First-principles data

Compound & Symmetry & System & Functional & Remark & Static dielectric constant & experiment \\
\hline
CuAu-ordered GaAlN$_2$ & - & -1% (110) biaxial strain & PBE & - & 9 & - \\
rock-salt NaBr & - & uniaxially strained by +1% along [001] & PBEsol+D3(BJ) & - & 6 & unstrained NaBr (Fm-3m): static permittivity 6.44 (298 K, at 1.6 kHz) \\
Sc$_3$Al$_5$N$_8$ & Pm & - & PBEsol & - & 11 & - \\
LaB$_3$N$_4$ & P$\bar{6}$2c & - & r2SCAN & - & 14 & - \\
NaH & Fm$\bar{3}$m & - & PBE & - & 10 & - \\
YInN2 & R-3m & - & PBEsol & - & 36 & - \\
GaYN2 & P-4m2 & - & PBEsol & - & 13 & - \\
gamma-Si$_3$N$_4$ & - & - & PBE & - & 13 & Si3N4 (amorphous): static permittivity 7.5 (298 K) \\
MgV$_2$O$_6$ & C2/m & at 2.5 gigapascals & PBE & - & 11 & - \\
TlSeCN & Pbcm & - & r²SCAN+rVV10 & - & 18 & - \\
Li$_2$BaW$_2$O$_8$ & P$\bar{3}$ & - & r2SCAN & - & 6 & - \\
InScF6 & R-3 & - & r2SCAN & - & 6 & - \\
Ba2CaWO6 & I4/m & - & LDA & - & 25 & - \\
SnAgSm3S7 & P63 & - & r2SCAN & - & 16 & - \\
luzonite-type InGa$_3$P$_4$ & P$\bar{4}$3m & - & PBEsol & doubtful & 13 & - \\
La(CN$_2$)Cl & P2$_1$/m & - & r2SCAN & - & 14 & - \\
Sc$_2$AlInO$_6$ & R3 & - & PBE & - & 17 & - \\
LaCuOS & P4/nmm & - & r2SCAN & - & 21 & - \\
Ga$_6$PN$_5$ & P31m & +0.5% (0001) biaxial strain & PBEsol & doubtful & 12 & - \\
Rb2PtCl6 & Fm-3m & on the lattice of K2PtCl6 & PBEsol & - & 6 & - \\
rh-In$_2$O$_3$ & - & sheared by +1.5% between the [1$\bar{1}$00] and [0001] axes & r²SCAN+D3(BJ) & - & 12 & - \\
KLiF$_2$ & I$\bar{4}$2d & - & r2SCAN & - & 7 & - \\
simmonsite Na$_2$LiAlF$_6$ & - & - & r²SCAN+rVV10 & - & 6 & - \\
rock-salt RbCl & Fm-3m & - & PBEsol & - & 5 & static permittivity 4.91 \\
Ga$_3$AlP$_4$ & P3m1 & - & PBEsol & - & 12 & - \\
Sn2SiGeO8 & Immm & - & PBEsol & - & 13 & - \\
TiOF$_2$ & P3$_1$21 & - & r2SCAN & - & 28 & - \\
NaMgAlF$_6$ & Imma & - & r2SCAN & - & 5 & - \\
Ba$_2$TiO$_4$ & Cmcm & - & r2SCAN & - & 44 & - \\
Mg2ZrO4 & Fd-3m & - & PBE & - & 10 & - \\
RbBr$_2$ & C2/m & - & r²SCAN+rVV10 & - & 8 & - \\
MgHF & C2/m & - & HSE06 & - & 4 & - \\